{"formula": "cesium beryllium borate fluoride (CsBe2(BO3)F2)", "sg": "#155", "xc": "r²SCAN shifted to the HSE06 gap", "refractive index at long wavelengths": 1.50, "electronic permittivity": 2.24, "refractive index at 589 nm": 1.51, "birefringence at long wavelengths": 0.038, "birefringence at 589 nm": 0.039, "Abbe number": 92, "observed": "size of the birefringence = 0.064 (at 400 nm)"}
{"formula": "AgSr2As", "sg": "#38", "xc": "r²SCAN+rVV10", "colour CIELAB (L*)": 69, "colour CIELAB (a*)": 4, "colour CIELAB (b*)": 6, "colour CIELAB (C*)": 8}
{"formula": "Sc5GeBi2", "sg": "#62", "xc": "r²SCAN", "magnetisation [T]": 0.11, "spin polarisation at Fermi level [%]": 0.0}
{"formula": "P31c Si3N4(10-10) on Pnma LaGaO3(100)", "xc": "r²SCAN+rVV10", "work of separation [J/m²]": 3.57, "shortest distance across [Å]": 1.65, "interface dipole [eV]": 3.20}
{"formula": "ZnGa2Te3S", "sg": "P1", "xc": "r²SCAN + SOC", "undoped conductivity over relaxation time (best conducting, 900 K) [×10¹⁸ per Ω m s]": 0.0024, "undoped conductivity over relaxation time (second, 900 K) [×10¹⁸ per Ω m s]": 0.0019, "undoped conductivity over relaxation time (third, 900 K) [×10¹⁸ per Ω m s]": 0.00079}
{"formula": "Ca2Nb4Ir3Pt", "sg": "Amm2", "xc": "r²SCAN", "transverse speed of sound in a polycrystal [km/s]": 2.350, "elastic Debye temperature [K]": 285.7}
{"formula": "Pt3Mg2O8", "sg": "#12", "case": "vacancy on the Pt sublattice, position 2a, x/a = 0, y/b = 0, z/c = 0", "xc": "r²SCAN with HSE06 band edges", "remark": "further charges may be stable", "unpaired electrons (charge 0)": 2, "unpaired electrons (charge -2)": 2, "unpaired electrons (charge -3)": 1}
{"formula": "Ga2GeTe", "sg": "#122", "case": "holes", "xc": "HSE06 + SOC", "highest power factor over relaxation time (300 K) [×10¹⁰ W/(m K² s)]": 6.1, "highest power factor over relaxation time (600 K) [×10¹⁰ W/(m K² s)]": 23, "highest power factor over relaxation time (900 K) [×10¹⁰ W/(m K² s)]": 46}
{"formula": "CrHf3Se6", "sg": "R-3", "xc": "HSE06", "calculated band gap [eV]": 0.0}
{"formula": "ZrCdCu2S2Se2", "sg": "#42", "xc": "SevenNet-0 (machine-learned potential)", "bulk modulus [GPa]": 55}
{"formula": "Cr2PdTl2S6", "sg": "#12", "xc": "r²SCAN", "volume [Å³/atom]": 22}
{"formula": "Y2(CN2)3", "sg": "C2/m", "case": "interstitial Cl", "xc": "r²SCAN", "volume that one added Cl atom takes up [Å³]": 11.3, "change of the cell's net moment with one Cl atom added [μB]": 1}